First-principles data

HSE06+D3 gives CoPt3 in Pm-3m, No. 221 a spin moment of cobalt of 2.48 μB and a spin moment of platinum of 0.32 μB. Measurements on CoPt3 (Pm-3m) find an ordered moment of 1.64 μB (for Co, polarized neutron diffraction) and an ordered moment of 0.26 μB (L1_2 ordered, for Pt, bulk, chemically ordered, polarized neutron scattering).